DFT results

Within B3LYP, zincochromite (zinc chromite) is found to have a K<sub>0</sub> of 189 GPa. Measurements on it find a bulk modulus of 183.1 GPa (spinel).

Sr2Pt4Si3 (I-4m2) was studied in DFT (r2SCAN), where its K<sub>0</sub> equals 118 GPa.